Computed values

Within PBEsol with spin–orbit coupling, Sc3SnC [Pm-3m] is found to have an electrical resistivity at 300 K of 23.0 uOhm cm.
HfZr₃C₄ [Pm3̄m, cubic] was studied in PBEsol with spin–orbit coupling, where its electrical resistivity at 300 K equals 16.0 uOhm cm.
When unstrained NbSiAs (P4/nmm) is measured, the resistivity is 410 μΩ cm (300 K). Within DFT (PBEsol), NbSiAs [P4/nmm, tetragonal] (-1% (110) biaxial strain) is found to have an electrical resistivity at 300 K of 37.0 uOhm cm.
SnNbS₂ [P6₃/mmc, hexagonal] was studied in PBEsol with spin–orbit coupling, where its electrical resistivity at 300 K equals 29.0 uOhm cm.
Within DFT (r2SCAN), Sc₅SeS₄ [R3̄m, rhombohedral] is found to have an electrical resistivity at 300 K of 51.0 uOhm cm.
HfRuIrIn [F-43m] was studied in DFT (r2SCAN), where its electrical resistivity at 300 K equals 14.0 uOhm cm.
YRh2Ge2 [I4/mmm] was studied in DFT (r2SCAN), where its electrical resistivity at 300 K equals 26.0 uOhm cm.
RuPt₃ [Cmmm, orthorhombic] was studied in DFT (r2SCAN), where its electrical resistivity at 300 K equals 17.9 uOhm cm.